Simulation summary

DFT-r2SCAN gives zinc-blende AlAs (space group F-43m) (+1.5% uniaxial strain along [110]) a static dielectric constant ε0 of 10.3. Measurements on unstrained AlAs (zincblende, F-43m) find a static permittivity of 10.1 (300 K).
DFT-r2SCAN gives Sb5O6(PO4) (space group P212121) a static dielectric constant ε0 of 20.9.
DFT-r2SCAN gives LiGeBO4 (space group I-4) a static dielectric constant ε0 of 6.3. When it is measured, the static permittivity is 6.28 (polycrystal, 97% dense, Hakki-Coleman microwave resonator).
r2SCAN+U and HSE06 predicts that ZnCr2VO6 (space group P1) has a static dielectric constant ε0 of 15.0.
DFT-PBEsol predicts that CsAuTe (space group Cmcm) has a static dielectric constant ε0 of 8.7.
DFT-PBEsol predicts that YLuSi2O7 (space group C2) has a static dielectric constant ε0 of 9.1.
DFT-PBEsol gives Al3N2As (space group Cmc21) a static dielectric constant ε0 of 14.6.
DFT-r2SCAN predicts that K2TaNbO6 (space group Cm) (-1% uniaxial strain along [001]) has a static dielectric constant ε0 of 86.7. Measurements on KTa0.50Nb0.50O3 (alloy) find a static permittivity of 290 (at 12.5 GHz, 350 nm film on R-plane sapphire, resonant cavity).